First-principles data

SrPd₅ (P6/mmm); WC; cell volume per atom: 18 Å³ per atom; vs measured: volume 18.66 Å³/atom (diffraction)
B₂PSb (R3m); LAK; cell volume per atom: 15 Å³ per atom
LiMg₂Ag₃ (P3̄m1); PBE+D4; cell volume per atom: 17 Å³ per atom
zinc-blende AlAs (F-43m); PBE+D3(BJ); cell volume per atom: 23 Å³ per atom; vs measured: volume 22.67 Å³/atom (diffraction)
tetragonal ferrous chromite; r²SCAN; cell volume per atom: 10 Å³ per atom; vs measured: FeCr2O4 (Fd-3m): volume 10.50 Å³/atom (diffraction)
Sr₂FeO₃Cl (P4/nmm); r2SCAN+rVV10; cell volume per atom: 16 Å³ per atom; vs measured: volume 15.72 Å³/atom (diffraction)
LiB₂N₂ (C2/m); r²SCAN; cell volume per atom: 9 Å³ per atom
Sc₂NiPdSb₂ (P4̄m2); PBEsol; cell volume per atom: 20 Å³ per atom
CsYS₂ (R3̄m); r²SCAN; cell volume per atom: 29 Å³ per atom
SnSi3 (P-4m2); PBE; cell volume per atom: 24 Å³ per atom
rock-salt SrO (Fm-3m), at 3 GPa; rigid-ion Morse (force field); cell volume per atom: 16 Å³ per atom; vs measured: SrO (Fm-3m) at ambient pressure: volume 14.99 Å³/atom (diffraction)
Hg₂MoO₄ (mercury(I) molybdate) (P2/c); r²SCAN; cell volume per atom: 19 Å³ per atom
RaSrHg (I4mm); r²SCAN; cell volume per atom: 44 Å³ per atom
NiAs-type PtSb; PBEsol+SOC; cell volume per atom: 21 Å³ per atom; vs measured: volume 20.20 Å³/atom (diffraction)
TaP (I41md), at 2 GPa; PBE; cell volume per atom: 16 Å³ per atom
BaCa(CO3)2 (R3); HSE06; cell volume per atom: 14 Å³ per atom; vs measured: BaCa(CO3)2 (P21): volume 13.45 Å³/atom (diffraction)